Calculated properties

IrPd2Al8 [C2/m] by r²SCAN → calculated band gap 0.00 eV
Cr2InB2 [Cmmm] by HSE → calculated band gap 0.00 eV
Sr5B4TeO14 [P4/mnc] by HSE → calculated band gap 4.68 eV
Sc4Ir3Ag [R-3m] by HSE → calculated band gap 0.00 eV
In3Ga4SbAs6 [Cm] by HISS → calculated band gap 0.77 eV
HfTi2SiO8 [Cmm2], at 4.5 GPa by HLE17 → calculated band gap 1.97 eV
BaMgSn2 [Pnma] by HSE → calculated band gap 0.00 eV
WS2 [P63/mmc], on the lattice of WSe2 by HSE → calculated band gap 0.96 eV [measured: unstrained WS2 (P63/mmc): band gap 1.35 eV (indirect, bulk)]
ZnCN2 [I-42d] by DD-RSH-CAM → calculated band gap 6.26 eV [measured: band gap 4.32 eV (indirect gap)]
Cs4RbF6 [R-3c] by r²SCAN → calculated band gap 0.06 eV
TaTiSi [P-62m], on the lattice of TaMoSi by OFR2 → calculated band gap 0.00 eV
trigonal K2GeF6 by HSE → calculated band gap 8.74 eV